{"formula": "SrO2", "sg": "I4/mmm", "case": "temperature: 300", "lab value": "volume = 13.76 Å³/atom (diffraction), standard entropy = 13 cal/(mol K) (single crystal, 298 K)", "xc": "PET-MAD, anharmonic (SCPH), at 300 K, on a structure that the potential relaxed and DFT didn't", "volume at 300 K by SCPH in a learned potential [Å³ per atom]": 14.28, "vibrational entropy at 300 K by SCPH in a learned potential [J/(mol K)]": 78.3}
{"formula": "CrMn4Co10Si5", "sg": "R-3m", "xc": "r²SCAN", "energy above hull [meV/atom]": 0.0, "cohesive energy [eV/atom]": 4.81, "states at Fermi level [per eV per atom]": 0.27, "unenhanced Sommerfeld coefficient [mJ/(mol K²)]": 12.6, "density [g/cm³]": 7.64}